According to r²SCAN, HfSiO₄ (I4₁/amd) has a formation energy per atom of -3.47 eV atom⁻¹. Experimentally, it has a formation enthalpy of -2050.6 kJ/mol (hafnon (zircon structure), 298 K, drop solution calorimetry).
According to r²SCAN, intermetallic Ba₁₅SrCa₄ (P4/mmm) has a formation energy per atom of 0.01 eV atom⁻¹.
At the r²SCAN level, La2MnCo3As4 (P-4m2) shows a formation energy per atom of -0.78 eV atom⁻¹.
At the r²SCAN level, zirconium aluminum sulfide (Zr₅Al₃S) (P6₃/mcm) shows a formation energy per atom of -0.79 eV atom⁻¹.
At the r²SCAN level, intermetallic Mg₃Rh₂Ga₇ (C2/c) shows a formation energy per atom of -0.43 eV atom⁻¹.
According to r²SCAN, a randomly mixed alloy of ZnGe₀.₈₇₅Si₀.₁₂₅P₂ (I4̄2d) has a formation energy per atom of -0.30 eV atom⁻¹.
According to r²SCAN, TmAg2In (Fm-3m) has a formation energy per atom of -0.40 eV atom⁻¹.
According to r²SCAN, KNaLaAgB₂O₆ (P2₁/c) has a formation energy per atom of -2.43 eV atom⁻¹.
At the r2SCAN+rVV10 level, La4SiAs2 (I-42d) shows a formation energy per atom of -1.30 eV atom⁻¹.
According to optB88-vdW, Ta4Nb4InSe3 (P4mm) has a formation energy per atom of -0.35 eV atom⁻¹.
At the HSE level, intermetallic Y₂FeAu (P4/mmm) (remark: doubtful: it includes the strain energy of another functional's geometry) shows a formation energy per atom of -0.32 eV atom⁻¹.
At the LDA level, MgAl2O4 spinel (Fd-3m) shows a formation energy per atom of -3.35 eV atom⁻¹. In the lab, it shows a formation enthalpy of -2299 kJ/mol, or -3.404 eV/atom (298 K, NIST-JANAF thermochemical tables).
At the r2SCAN+U level, zinc vanadium oxide (Zn₂V₃O₈) (P6₃mc) shows a formation energy per atom of -2.21 eV atom⁻¹.
At the r²SCAN level, MgInGaF6 (P312) shows a formation energy per atom of -2.95 eV atom⁻¹.
According to r2SCAN+rVV10, C₁₁H₁₃NO (P2₁) has a formation energy per atom of -0.14 eV atom⁻¹.
According to r²SCAN, AlIn₄N₂Sb₃ (R3m) has a formation energy per atom of 0.08 eV atom⁻¹.